As measured, CoAs3 (Im-3) has a volume of 17.26 Å³/atom (diffraction). revTPSS predicts that skutterudite CoAs3 has a cell volume per atom of 17 A^3/atom. MACE-MPA-0 (machine-learned potential) gives NaAlSnO4 (sodium aluminum tin oxide) in I-4 a cell volume per atom of 16 A^3/atom.